the Pb₂ZrTiO₆(110) (I4mm) [perovskite (100)]/CsPbBr₃(010) (Pnma) interface was studied in r2SCAN+rVV10, where its work of separation equals 0.951 J m-2, its closest atomic contact across the interface equals 2.59 Å and its interface dipole Δ equals -1.20 eV. Within HSE06, MoIr₂Cu (I4/mmm) (remark: without LO-TO splitting) is found to have a top zone-centre optical mode of 222 cm^-1. Within r2SCAN, NpAmO₅ (C2/c) is found to have a Np-projected spin moment magnitude from a calculation with spin-orbit coupling of 0.86 μB, an Am-projected spin moment magnitude from a calculation with spin-orbit coupling of 4.37 μB and a net spin moment with SOC of 3.89 μB per formula unit. Within r2SCAN+rVV10, Cr₂S₂IBr (Pmm2) is found to have a formation energy relative to the convex hull of 9 meV per atom, a cohesive energy per atom of 3.73 eV per atom, a density ρ of 4.34 g/cm^3 and a formation energy with SOC of -0.959 eV per atom. FeNbTe₃ (P2₁/m) was studied in r2SCAN+rVV10, where its interlayer sliding barrier equals 4.49 meV/Å². AgAsOS (P2₁) was studied in r2SCAN, where its valence-band separation Ev1 − Ev2 equals 0.01 eV. Fe₂CoAl (Immm) was studied in r2SCAN, where its formation energy equals -0.2 eV per atom. Within r2SCAN+rVV10 with HSE06 band edges, a film of TaN(11-20) (P-6m2) on Sr₃V₂O₈(0001) (R-3m) (remark: this method failed a lab check: a barrier's change between two metals on one substrate) is found to have an n-type SBH of 0.52 eV and a p-type SBH of 4.71 eV. Sr₂Au₃Bi (Fmmm) was studied in r2SCAN, where its bare plasma frequency ωpl equals 3.10 eV, its rms electron group velocity at EF equals 5.72 ×10⁵ m/s, its ρλ equals 35.0 ×10⁻¹⁶ Ω m², its minimum unscreened plasma frequency equals 0.78 eV, its maximum plasma energy ħω_p equals 3.82 eV and its best-axis ρλ equals 21.6 ×10⁻¹⁶ Ω m². NH₄AgBr₃ (P-4m2) was studied in r2SCAN, where its avg. Bader vol. (Ag) equals 16.9 Å3, its avg. Bader vol. (N) equals 16.6 Å3, its avg. Bader vol. (H) equals 3.4 Å3 and its avg. Bader vol. (Br) equals 35.5 Å3. Within r2SCAN+SOC, TiNb₆C₂N₅ (Imm2) is found to have a density of electronic states g(E) within roughly 0.4 eV on either side of the Fermi level of 0.428 states/eV per atom. Within PBEsol, the (110) YZn₄Ga₂ surface (Cmmm) (11.6 Å film) is found to have a workfunction of 4.5 eV. Sr2RuCuN (P4/mmm) was studied in r2SCAN, where its maximum ρλ over the transport axes equals 54.7 ×10⁻¹⁶ Ω m². Within r2SCAN+rVV10, Rb₂HfI₂Cl₄ (I4/mmm) is found to have an electric field gradient Vzz at Rb of 1.51 ×10²¹ V/m², a Rb-site field-gradient asymmetry parameter of 0.00, an abs(CQ) for Rb of 4.88 MHz, a maximum rubidium nuclear quadrupole resonance (NQR) frequency of 2.44 MHz, an electric field gradient Vzz at Hf of 20.8 ×10²¹ V/m² and a Hf-site field-gradient asymmetry parameter of 0.00. Ba5MnN5 (C2/m) was studied in r2SCAN, where its effective hole mass 9° away from the [10−1] direction equals 3.2 mₑ, its effective hole mass 3° away from the [101] direction equals 6.1 mₑ and its hole effective mass along b equals 11 mₑ. MgB₉N (R-3m) was studied in r2SCAN with spin–orbit coupling, where its intrinsic electron or hole concentration at 900 K equals 1.2e+15 per cm³. Within r2SCAN+rVV10, C₁₀H₄N₂S₆ (P-1) is found to have a formation energy relative to the convex hull of 381 meV per atom, a cohesive energy per atom of 4.93 eV per atom and a density ρ of 1.88 g/cm^3. Within r2SCAN with HSE06 band edges, the Pd₃P/Ge(001) interface (remark: this method failed its lab check) is found to have an n-type SBH of 0.65 eV and a p-type SBH of 0.00 eV. Within r2SCAN, LaAuAs (P3m1) is found to have a cell volume per atom of 24 Å3/atom. K₃Ac₂PuO₆ (C2/m) was studied in r2SCAN+U, where its theoretical electronic band gap equals 1.6 eV. Within r2SCAN+SOC, L10 iron platinum (+3% uniaxial strain along [100], other dimensions held) is found to have a net spin moment of 1.8 μB/atom. In the lab, unstrained FePt (P4/mmm) shows a net moment of 1.7 μB/atom. BaPtAs₂ (Cm) was studied in r2SCAN+rVV10, where its ε′(633 nm) equals 7.3 and its ε2 at 633 nm equals 16. Within r2SCAN+rVV10, the Ta₅N₆(0001) (P6₃/mcm)/SiC₂N₄(111) (Pn-3m) interface is found to have a closest atomic contact across the interface of 2.03 Å. Within r2SCAN, Ti₄Mn₃Rh (Pmmm) is found to have a bulk modulus B of 130 GPa.